Simulation summary

r2SCAN+U predicts that FeSO4·2H2O (space group Pccn, orthorhombic) has a volume of 9.3 Å3/atom. In experiments on FeSO4·2H2O (Pccn), the volume is 9.17 Å³/atom (293 K, diffraction).
r2SCAN predicts that Sn7Ge3PbSi (space group P3m1, trigonal) has a volume of 31.2 Å3/atom.
r2SCAN predicts that Be4ThN4 (space group I41/amd, tetragonal) has a volume of 9.6 Å3/atom.
r2SCAN gives BaHf5Sn3 (space group P4/mmm) a volume of 25.4 Å3/atom.
r2SCAN gives BaYO(BO3) (space group Pmma, orthorhombic) a volume of 14.6 Å3/atom.
r2SCANh gives Li4TeO5 (space group P-1, triclinic) a volume of 9.0 Å3/atom. In the lab, Li4TeO5 (P-1) shows a volume of 9.12 Å³/atom (diffraction).
r2SCAN+U gives orthorhombic perovskite TmNiO3 a volume of 10.3 Å3/atom. Experimentally, TmNiO3 (P21/c) has a volume of 10.44 Å³/atom (diffraction).
revPBE predicts that laurite (RuS2) has a volume of 15.2 Å3/atom. In the lab, it shows a volume of 14.72 Å³/atom (diffraction).